Simulation summary

Au2NiPd6 in No. 12 | DFT-r2SCAN | average volume per atom 15 Å³/atom
Cu2La4LiSi4Zn in No. 44 | BEEF-vdW | average volume per atom 22 Å³/atom
NpO6Pa2 in No. 164 | DFT-r2SCAN | average volume per atom 14 Å³/atom
HfPbRh in No. 62, -0.75% [100] uniaxial strain | DFT-PBEsol | average volume per atom 20 Å³/atom
NZr in No. 189 | DFT-r2SCAN | average volume per atom 13 Å³/atom [measured: NZr (Fm-3m): volume 11.99 Å³/atom (diffraction)]
Cu2Ge in No. 129 | DFT-PBEsol | average volume per atom 13 Å³/atom
MnNi2PtW2 in No. 99 | PET-OMat-S (machine-learned potential) (remark: not the ground state) | average volume per atom 14 Å³/atom
V in No. 227 | DFT-HSE06 | average volume per atom 13 Å³/atom [measured: V (Im-3m): volume 13.86 Å³/atom (diffraction)]